When AlAgS2 (chalcopyrite, I-42d) is measured, the band gap is 3.13 eV.
Q: What does DD-RSH-CAM give for trigonal AlAgS2 (#156)?
A: The calculated min. direct gap is 3.071 eV.

Q: What does r²SCAN + spin-orbit coupling give for FeCo2SnN (P4/mmm)?
A: The MAE/V is -2.14 MJ/m³, the anisotropy energy E_ani is -0.26 meV per magnetic atom and the spin-only saturation magnetization μ₀M_s is 0.22 T.

Task: estimate the HSE06 result for S on a lattice site complexed with S on a lattice site in diamond cubic Si (#227).
Answer: binding energy of the complex (Fermi level at the valence band maximum, positive if bound) 1.28 eV, binding energy of the complex (Fermi level in the middle of the gap, positive if bound) 2.35 eV, binding energy of the complex (Fermi level at the conduction band minimum, positive if bound) 2.36 eV and binding energy of the complex (neutral pair from neutral constituents, positive if bound) 2.36 eV

Task: estimate the r²SCAN result for the (301) facet of tetragonal Pt8V (#139) (top layer Pt8V, then Pt8V).
Answer: mean of the two principal surface stresses (tension positive) 4.8 N/m

Task: estimate the r²SCAN result for the (20-1) facet of monoclinic Sb2AsS2 (#12).
Answer: valence band maximum below the vacuum level 4.58 eV

Q: What does r²SCAN+rVV10 with HSE06 band edges give for La2Hf2O7(110) on top of LaGaO3(001)?
A: The ΔEv (La2Hf2O7 relative to LaGaO3) is 0.14 eV and the ΔEc (La2Hf2O7 relative to LaGaO3) is 0.54 eV.

Q: What does r²SCAN+rVV10 give for P42/mnm MgF2(110) on Pm-3m KMgF3(100)?
A: The work of separation (WoS) is 0.799 J/m2, the minimum distance across the interface d_min is 1.91 Å and the interfacial dipole is 1.61 eV.

Task: estimate the r²SCAN+rVV10 result for the (110) facet of tetragonal Zn2CdMgSe4 (#121) (top layer Zn2Se2, then MgCdSe2, from the bulk band edges).
Answer: surface electron affinity 4.37 eV

Q: What does r²SCAN give for orthorhombic Fe10ScY (#47)?
A: The Y 4d partial density of states at the Fermi level per eV per Y atom is 0.51, the Sc 3d partial density of states at the Fermi level per eV per Sc atom is 0.46 and the Fe 3d partial density of states at the Fermi level per eV per Fe atom is 0.63.

Task: estimate the rev-vdW-DF2 result for trigonal ScTe2 (#164).
Answer: calculated band gap of the free-standing monolayer 0.00 eV

Q: What does LDA give for cubic Li3SbSe4 (#215)?
A: The atomic volume is 29.1 Å3/atom.

Q: What does r²SCAN give for orthorhombic Ge3SeTe2 (#59) (uniaxial strain ∥ [100]: -1.2%)?
A: The E_strain is 1.084 meV/atom and the uniaxial stress σ (positive in tension) is -1.022 GPa.

Q: What does HSE06 give for cubic Zn4OS3 (#215)?
A: The atomic volume is 17.7 Å3/atom.

Task: estimate the rVV10+SOC result for orthorhombic Li4RbCsAsP (#25).
Answer: calculated VBM–CBM gap 0.57 eV

Q: What does r²SCAN on a learned potential's paths give for Ca migration by the interstitial mechanism in CaZnSi (P63/mmc) (path: the easiest)?
A: The migration energy barrier is 0.78 eV.

Task: estimate the r²SCAN result for rhombohedral PbBaF6 (#166).
Answer: average Bader charge of Ba 1.79 e, average Bader charge of Pb 2.49 e and average Bader charge of F -0.71 e

Task: estimate the HSE06 result for cubic VCr4CuSe8 (#216).
Answer: calculated smallest direct gap 1.29 eV

Q: What does evGW0@PBEsol give for tetragonal Al5PAs4 (#82)?
A: The calculated VBM–CBM gap is 2.03 eV.

Task: estimate the r²SCAN result for marrite (PbAgAsS3).
Answer: elastic stiffness constant C11 54.3 GPa, elastic stiffness constant C12 28.9 GPa, elastic stiffness constant C13 27.1 GPa, elastic stiffness constant C22 50.3 GPa, elastic stiffness constant C23 28.5 GPa and elastic stiffness constant C33 41.2 GPa

Q: What does r²SCAN give for hexagonal Pt3Ho5 (#193)?
A: The DOS(EF) (with SOC) is 0.79 per eV per atom.

Task: estimate the r²SCAN result for a random alloy of Ba0.108Sr0.892O (#225).
Answer: formation energy per atom -2.94 eV atom⁻¹

When Co3Fe4(PO4)6 (P-1) is measured, the volume is 11.00 Å³/atom (diffraction).
Task: estimate the r²SCAN+U result for Co3Fe4(PO4)6 (P-1).
Answer: atomic volume 11.1 Å3/atom

Q: What does r²SCAN+rVV10 shifted to the HSE06 gap give for rhombohedral ScNa3K3Cl8 (#166)?
A: The calculated E_onset − Eg is 0.09 eV, the threshold energy for direct absorption of 10 per micrometer is 7.01 eV, the direct absorption coefficient at 589 nm is 0.17 per μm and the ideal PCE at 0.5 μm absorber thickness (direct transitions only) is 7.8 %.

Q: What does r²SCAN+rVV10 give for monoclinic C8H6Cl3NO (#7)?
A: The electron effective mass mn* (density of states) is 3.3 m₀, the conduction band effective density of states Nc at 300 K is 1.5e+20 cm^-3, the CB1–CB2 separation is 0.00 eV, the effective mass of a hole (m*h) is 5.0 m₀, the mdh* is 5.8 m₀ and the NV (300 K) is 3.5e+20 cm^-3.

Q: What does r²SCAN give for cubic PtPdV6 (#200)?
A: The average Bader charge of V is 0.69 e, the average Bader charge of Pd is -1.84 e and the average Bader charge of Pt is -2.32 e.

Task: estimate the r²SCAN result for orthorhombic Zn5CuSc2 (#63).
Answer: density of states at the Fermi level 0.55 per eV per atom

Q: What does r²SCAN+rVV10 with HSE06 band edges give for Ni(001) in contact with LaAlO3(11−20)?
A: The n-type Schottky barrier is 1.57 eV.

Task: estimate the r²SCAN result for tetragonal PdVNb6 (#139).
Answer: EFG tensor eigenvalue Vzz for V -6.45 ×10²¹ V/m², (Vxx − Vyy)/Vzz at the V site 0.04, V quadrupolar coupling magnitude 8.11 MHz, highest NQR transition frequency for V 1.74 MHz, EFG tensor eigenvalue Vzz for Pd -1.49 ×10²¹ V/m² and (Vxx − Vyy)/Vzz at the Pd site 0.04

Q: What does r²SCAN+rVV10 give for orthorhombic TlBO2 (#62)?
A: The net magnetic moment μ is 0.00 μB/atom.

Q: What does r²SCAN give for monoclinic Zn4Ag2Cu3 (#12)?
A: The interband imaginary permittivity ε″ at 3 eV is 9.6 and the interband imaginary permittivity ε″ at 5 eV is 3.9.

Q: What does r²SCAN give for hexagonal AlCuCa (#189)?
A: The calculated VBM–CBM gap is 0.00 eV.

Q: What does r²SCAN+U give for monoclinic NiBiSr2O6 (#14)?
A: The elastic stiffness constant C44 is 72.4 GPa, the elastic stiffness constant C55 is 57.8 GPa, the elastic stiffness constant C66 is 69.9 GPa, the elastic stiffness constant C15 is -19.9 GPa, the elastic stiffness constant C25 is 2.2 GPa and the elastic stiffness constant C35 is -14.2 GPa.